Calculated properties

[DFT-r2SCAN] monoclinic Ni4Fe3Zr2 (C2/m): formation energy relative to the convex hull = 57 meV per atom, atomization energy per atom = 5.14 eV per atom, N(E_F) = 0.71 per eV per atom, unrenormalised electronic heat capacity coefficient = 15.12 mJ/(mol K²), density ρ = 8.12 g/cc
[DFT-r2SCAN] CuNb(PO4)2 (P21/m): lattice vibrational entropy at 50 K = 17 J/(mol K), lattice vibrational entropy at 100 K = 55 J/(mol K), lattice vibrational entropy at 200 K = 137 J/(mol K), lattice vibrational entropy at 298 K = 206 J/(mol K), lattice vibrational entropy at 600 K = 368 J/(mol K), lattice vibrational entropy at 1000 K = 508 J/(mol K)
[DFT-r2SCAN] monoclinic AlPt6Y2 (C2/m): formation energy relative to the convex hull = 0.0 meV per atom, atomization energy per atom = 6.26 eV per atom, N(E_F) = 0.44 per eV per atom, unrenormalised electronic heat capacity coefficient = 9.27 mJ/(mol K²), density ρ = 14.11 g/cc, spin-orbit-corrected formation energy per atom = -1.116 eV per atom
[DFT-r2SCAN] hexagonal Ni4LaB (P6/mmm): formation energy relative to the convex hull = 0.0 meV per atom, atomization energy per atom = 5.17 eV per atom, N(E_F) = 0.40 per eV per atom, unrenormalised electronic heat capacity coefficient = 5.70 mJ/(mol K²), density ρ = 8.26 g/cc
[r2SCAN+rVV10] rhombohedral Zn2Ca2SrSi2 (R-3m): formation energy relative to the convex hull = 61 meV per atom, atomization energy per atom = 3.21 eV per atom, N(E_F) = 0.29 per eV per atom, unrenormalised electronic heat capacity coefficient = 4.76 mJ/(mol K²), density ρ = 3.23 g/cc
[r2SCAN+rVV10] orthorhombic C6H8BKN4 (Cmc21): heat capacity C_v at 50 K = 50 J/(mol K), heat capacity C_v at 100 K = 90 J/(mol K), heat capacity C_v at 200 K = 136 J/(mol K), heat capacity C_v at 298 K = 186 J/(mol K), heat capacity C_v at 600 K = 316 J/(mol K), heat capacity C_v at 1000 K = 396 J/(mol K)
[DFT-r2SCAN] orthorhombic Al3GaRu4 (Pmmm): formation energy relative to the convex hull = 1 meV per atom, atomization energy per atom = 5.47 eV per atom, N(E_F) = 0.78 per eV per atom, unrenormalised electronic heat capacity coefficient = 14.80 mJ/(mol K²), density ρ = 8.65 g/cc
[DFT-r2SCAN] orthorhombic anhydrous magnesium sulfate (MgSO4) (Cmcm): lattice vibrational entropy at 50 K = 3.0 J/(mol K), lattice vibrational entropy at 100 K = 17.4 J/(mol K), lattice vibrational entropy at 200 K = 54.0 J/(mol K), lattice vibrational entropy at 298 K = 87.0 J/(mol K), lattice vibrational entropy at 600 K = 165.6 J/(mol K), lattice vibrational entropy at 1000 K = 234.0 J/(mol K) [experiment: MgSO4 (orthorhombic): standard entropy 91.6 J/(mol K) (298 K)]
[r2SCAN+U] monoclinic V6Li2O13 (C2/m): formation energy relative to the convex hull = 53 meV per atom, N(E_F) = 0.27 per eV per atom, unrenormalised electronic heat capacity coefficient = 13.2 mJ/(mol K²), density ρ = 3.75 g/cc
[DFT-r2SCAN] orthorhombic Zn2Pt5Pd (Pbam): formation energy relative to the convex hull = 12 meV per atom, atomization energy per atom = 4.79 eV per atom, N(E_F) = 0.98 per eV per atom, unrenormalised electronic heat capacity coefficient = 18.48 mJ/(mol K²), density ρ = 17.08 g/cc, spin-orbit-corrected formation energy per atom = -0.339 eV per atom
[DFT-r2SCAN] tetragonal ZnAu2Mg3Sc2 (P-4m2): formation energy relative to the convex hull = 49 meV per atom, atomization energy per atom = 3.20 eV per atom, N(E_F) = 0.47 per eV per atom, unrenormalised electronic heat capacity coefficient = 8.88 mJ/(mol K²), density ρ = 6.95 g/cc, spin-orbit-corrected formation energy per atom = -0.530 eV per atom
[r2SCAN+rVV10] a-SiBOxNy (Si:B = 92:8, O:N = 9:91) (remark: a learned potential made the glass): vibrational entropy at 300 K = 1.193 k_B per atom, ZPVE = 113 meV per atom
[DFT-r2SCAN] ZnPtIrO6 (P-31c): lattice vibrational entropy at 50 K = 12.6 J/(mol K), lattice vibrational entropy at 100 K = 45.0 J/(mol K), lattice vibrational entropy at 200 K = 111.6 J/(mol K), lattice vibrational entropy at 298 K = 171.0 J/(mol K), lattice vibrational entropy at 600 K = 304.2 J/(mol K), lattice vibrational entropy at 1000 K = 412.2 J/(mol K)
[DFT-r2SCAN] orthorhombic SnCrAuSe3 (Cmcm): formation energy relative to the convex hull = 43 meV per atom, atomization energy per atom = 3.45 eV per atom, N(E_F) = 0.23 per eV per atom, unrenormalised electronic heat capacity coefficient = 3.24 mJ/(mol K²), density ρ = 7.21 g/cc, spin-orbit-corrected formation energy per atom = -0.480 eV per atom
[DFT-r2SCAN] tetragonal In2Pt9Rh (P4/mmm): formation energy relative to the convex hull = 16 meV per atom, atomization energy per atom = 5.40 eV per atom, N(E_F) = 0.89 per eV per atom, unrenormalised electronic heat capacity coefficient = 25.1 mJ/(mol K²), density ρ = 18.3 g/cc, spin-orbit-corrected formation energy per atom = -0.260 eV per atom
[DFT-r2SCAN] monoclinic Cu5AsSe6 (C2/m): formation energy relative to the convex hull = 107 meV per atom, atomization energy per atom = 3.22 eV per atom, N(E_F) = 0.45 per eV per atom, unrenormalised electronic heat capacity coefficient = 12.7 mJ/(mol K²), density ρ = 6.69 g/cc
[PBEsol+DMFT] hexagonal Ru2Ge (P63/mmc), on the lattice of Co2Ge: electronic specific heat coefficient = 9.342 mJ/(mol K²)
[DFT-r2SCAN] monoclinic Pt2Sr3P4 (C2/m): formation energy relative to the convex hull = 27 meV per atom, atomization energy per atom = 4.52 eV per atom, N(E_F) = 0.39 per eV per atom, unrenormalised electronic heat capacity coefficient = 8.37 mJ/(mol K²), density ρ = 6.65 g/cc, spin-orbit-corrected formation energy per atom = -1.140 eV per atom
[DFT-r2SCAN] triclinic Ti19Se20 (P1): formation energy relative to the convex hull = 17 meV per atom, atomization energy per atom = 4.86 eV per atom, N(E_F) = 0.39 per eV per atom, unrenormalised electronic heat capacity coefficient = 35.9 mJ/(mol K²), density ρ = 5.80 g/cc
[DFT-r2SCAN] orthorhombic PdNi2P (Cmcm): formation energy relative to the convex hull = 0.0 meV per atom, atomization energy per atom = 4.68 eV per atom, N(E_F) = 0.41 per eV per atom, unrenormalised electronic heat capacity coefficient = 3.88 mJ/(mol K²), density ρ = 8.94 g/cc
[PBEsol+DMFT] monoclinic Fe2RuCrP4 (Pm): electronic specific heat coefficient = 40.952 mJ/(mol K²)
[PET-OMAD-S (machine-learned potential)] cubic Au2HfMg (Fm-3m): lowest Γ-point phonon frequency excluding acoustic modes (imaginary reported as negative) = 68.38 cm-1, average linear thermal expansion coefficient at 300 K = 12.21 10⁻⁶/K, heat-capacity-weighted average of the mode Grüneisen parameters at 300 K = 2.093, C_p(300 K) = 98.24 J/(mol K), 298.15 K entropy = 175.72 J/(mol K)
[DFT-r2SCAN] cubic PdErSb (F-43m): lattice vibrational entropy at 50 K = 14.7 J/(mol K), lattice vibrational entropy at 100 K = 46.5 J/(mol K), lattice vibrational entropy at 200 K = 91.5 J/(mol K), lattice vibrational entropy at 298 K = 120.0 J/(mol K), lattice vibrational entropy at 600 K = 171.3 J/(mol K), lattice vibrational entropy at 1000 K = 209.4 J/(mol K)
[DFT-r2SCAN] Sr4Ir2Ga3 (C2/m): formation energy relative to the convex hull = 58 meV per atom, atomization energy per atom = 3.81 eV per atom, N(E_F) = 0.51 per eV per atom, unrenormalised electronic heat capacity coefficient = 10.80 mJ/(mol K²), density ρ = 6.53 g/cc, spin-orbit-corrected formation energy per atom = -0.473 eV per atom
[PBEsol+DMFT] AlB2-type chromium diboride (CrB2) (P6/mmm): electronic specific heat coefficient = 18.228 mJ/(mol K²) [experiment: Sommerfeld coefficient 12.99 mJ/(mol K²) (at a low temperature, from the heat capacity, on a single crystal)]
[DFT-r2SCAN] tetragonal Ga5Co4Ti (P4/mmm): formation energy relative to the convex hull = 80 meV per atom, atomization energy per atom = 4.02 eV per atom, N(E_F) = 0.45 per eV per atom, unrenormalised electronic heat capacity coefficient = 10.6 mJ/(mol K²), density ρ = 8.45 g/cc
[DFT-r2SCAN] rhombohedral Pd7Ba2 (R-3m): formation energy relative to the convex hull = 0.0 meV per atom, atomization energy per atom = 4.11 eV per atom, N(E_F) = 0.73 per eV per atom, unrenormalised electronic heat capacity coefficient = 15.39 mJ/(mol K²), density ρ = 9.38 g/cc
[PBEsol+DMFT] tetragonal Ni2SrBa3As2O12 (P-4m2): electronic specific heat coefficient = 20.62 mJ/(mol K²)
[PBEsol+DMFT] MgZrNi2 (Fm-3m): electronic specific heat coefficient = 7.912 mJ/(mol K²)
[DFT-r2SCAN] amorphous Zr62W38 (remark: a learned potential made the glass): N(E_F) = 0.97 per eV per atom, band-structure Sommerfeld coefficient γ_band = 2.8 ×10⁻⁴ k_B/K per atom
[r2SCAN+U] MnTiO4 (P21/c): lattice vibrational entropy at 50 K = 2.4 J/(mol K), lattice vibrational entropy at 100 K = 13.8 J/(mol K), lattice vibrational entropy at 200 K = 51.0 J/(mol K), lattice vibrational entropy at 298 K = 88.8 J/(mol K), lattice vibrational entropy at 600 K = 175.2 J/(mol K), lattice vibrational entropy at 1000 K = 247.8 J/(mol K)
[r2SCAN+rVV10] orthorhombic InBa4O (Cmcm): formation energy relative to the convex hull = 27 meV per atom, atomization energy per atom = 3.57 eV per atom, N(E_F) = 0.20 per eV per atom, unrenormalised electronic heat capacity coefficient = 2.82 mJ/(mol K²), density ρ = 5.16 g/cc